Simulation summary

tetragonal Ba4SrH4(CN2)3 (P4/mbm) by an estimate of Ce³⁺'s light (r²SCAN+U ΔSCF and a learned potential's force constants) → estimated Stokes shift of the Ce³⁺ emission 0.53 eV, estimated bandwidth of each component of the Ce³⁺ emission doublet at 300 K 379 meV